Simulation summary

1. tetragonal Cu2P4Sr [I4/mmm]: PET-MAD-S 1.6 (machine-learned potential) atomic volume 18 Å³ per atom
2. hexagonal CaOSeZn(21-30) slab [P6_3mc]: r2SCAN specific surface energy 0.7 J/m^2
3. tetragonal Br2FFeTl [P4/mmm]: r²SCAN+U shifted to the HSE06 gap n_o(589 nm) 2.28, n (E ∥ c, λ = 589 nm) 2.17
4. monoclinic Ge3O4 [P2_1/c], -0.75% uniaxial strain along [001]: rVV10 theoretical minimum direct energy gap 2.953 eV
5. tetragonal Al2AuBaSi [I4mm]: r2SCAN lightness in the CIE L*a*b* color space 78, CIE 1976 a* coordinate -4, b* coordinate in CIELAB colour space -1, C* 4
6. monoclinic C13H9N3O5 [P2_1]: r²SCAN+rVV10 electron band mass 6.60 m0
7. ZnCr2TiO6 [R3]: r²SCAN+U C11 361 GPa, C12 168 GPa, C13 142 GPa, C33 303 GPa, C44 91.2 GPa, C14 4.0 GPa
8. tetragonal FeMoRh2 [I4/mmm]: r2SCAN Mo 4d partial density of states at the Fermi level per eV per Mo atom 0.68, Fe 3d partial density of states at the Fermi level per eV per Fe atom 0.81, Rh 4d partial density of states at the Fermi level per eV per Rh atom 0.39
9. GeS [P3m1]: sX-LDA theoretical energy band gap 0.4 eV [observed: GeS (orthorhombic layered alpha-GeS, Pnma): band gap 1.56 eV (300 K, optical absorption)]
10. monoclinic GdN3O9 [P2_1/c]: r²SCAN+rVV10 electron band mass 5.30 m0
11. tetragonal molybdenum monophosphide (MoP) [I4_1md], (101)-oriented surface, outermost layer P, subsurface Mo: r2SCAN WF 5.3 eV
12. orthorhombic CaGa2Pt [Cmcm]: r2SCAN average Bader charge of Ca 1.39 e, average Bader charge of Pt -1.57 e, average Bader charge of Ga 0.09 e
13. orthorhombic AgBaScSe3 [Cmcm]: r²SCAN+rVV10 root-mean-square displacement of Ag along one axis at 298 K 0.123 Å, root-mean-square displacement of Ba along one axis at 298 K 0.109 Å, root-mean-square displacement of Sc along one axis at 298 K 0.103 Å, root-mean-square displacement of Se along one axis at 298 K 0.099 Å
14. cubic Fe3Nb [Pm-3m]: MS-B86bl theoretical energy band gap 0.0 eV
15. triclinic Li8Na2O44U11W2 [P-1]: r²SCAN shifted to the HSE06 gap threshold energy for direct absorption of 1 per micrometer 3.80 eV, theoretical absorption onset energy minus bandgap 0.51 eV, threshold energy for direct absorption of 10 per micrometer 4.23 eV, direct absorption coefficient at 589 nm 0.00 per μm, ideal PCE at 0.5 μm absorber thickness (direct transitions only) 0.5 %
16. LuB2C [Pbam]: r2SCAN Lu 5d partial density of states at the Fermi level per eV per Lu atom 0.36, Lu 4f partial density of states at the Fermi level per eV per Lu atom 0.006, B 2p partial density of states at the Fermi level per eV per B atom 0.12, C 2p partial density of states at the Fermi level per eV per C atom 0.075
17. TiFeIrAl [F-43m]: r²SCAN+SOC bandgap (r2SCAN, SOC included) 0.57 eV
18. W2VSi2 [P4/mbm]: SevenNet-0 (machine-learned potential) lowest ω_opt(Γ) (< 0 if imaginary) -53.03 cm⁻¹
19. cubic AlIn7P8 [F-43m]: r²SCAN+rVV10 slope of ω(P) for the highest-energy phonon 8.7 cm-1/GPa, Gruneisen parameter of the highest phonon mode 1.66, smallest Gruneisen parameter of phonon modes at 50 cm-1 and above -1.9, bulk modulus B 73 GPa
20. rhombohedral HfO3Sn [R-3]: r²SCAN+rVV10 average Bader charge of Hf 2.68 e, average Bader charge of Sn 1.41 e, average Bader charge of O -1.36 e
21. cubic Mg3Se4Zn [P-43m], mobile holes (h⁺): r²SCAN+SOC maximum power factor divided by relaxation time at 300 K 9.8 ×10¹⁰ W/(m K² s), maximum power factor divided by relaxation time at 600 K 32 ×10¹⁰ W/(m K² s), maximum power factor divided by relaxation time at 900 K 56 ×10¹⁰ W/(m K² s)
22. cubic Cs2H6InNa [Fm-3m], at 1.5 GPa: r²SCAN+D3(BJ)-ATM ε(0) 9
23. F-43m AlP(110) on P63/mmc MoS2(0001): r²SCAN+rVV10 with HSE06 band edges valence band offset (AlP relative to MoS2) -0.595 eV, conduction band offset (AlP relative to MoS2) 0.224 eV
24. β-gallium sesquioxide, (Ga_i–S_O) defect complex: r2SCAN (remark: S_O–Ga_i(+5) may not be converged) metastable trap level E_t − E_v (+5/+4) 0.44 eV
25. orthorhombic strontium orthogermanate (Sr2GeO4) [Pna2_1], O_i center: r²SCAN with HSE06 band edges (remark: further charges may be stable) trap depth E_c − E_t (+2/+1) 5.07 eV, trap level E_t − E_v (+1/0) 0.98 eV, trap depth E_c − E_t (+1/0) 4.49 eV, trap level E_t − E_v (0/−2) 2.44 eV, trap depth E_c − E_t (0/−2) 3.04 eV
26. Sr2Pd [Pnma]: r2SCAN C44 14.1 GPa, C55 7.0 GPa, C66 18.8 GPa
27. orthorhombic N5Sc4Zr [Immm]: r²SCAN with the coupling to phonons γ (r2SCAN, with SOC correction if any) 4.16 mJ/(mol K²)
28. CsPa3O2N4 [C2/m]: r²SCAN+rVV10 theoretical energy band gap 1.8 eV
29. hexagonal K3SSe2 [P-62m]: r²SCAN+SOC valence-band spin splitting 0.00 meV, spin splitting Δ_CB 0.00 meV
30. monoclinic CaGe3Se4 [Pm]: r2SCAN atomic volume 25 Å³ per atom
31. orthorhombic LiPuS4Sb [Imma]: r²SCAN+rVV10 electron DOS mass m_de 9.8 m0, CB effective density of states at 300 K 7.7e+20 per cm³, energy distance to the next-lowest conduction band with the same spin orientation 0.00 eV, hole effective mass 0.66 m0, DOS effective mass m*_DOS (holes) 0.72 m0, N_v at 300 K 1.5e+19 per cm³
32. Ca8Y [I4/mmm]: r2SCAN (remark: metallic, and in good metals electrons carry most of the heat) bulk modulus divided by modulus of rigidity 2.22, v_l 4.19 km/s, v_t 2.22 km/s, mean sound velocity v_m 2.48 km/s, T_D 213 K, κ_ph,min 0.40 W/(m·K)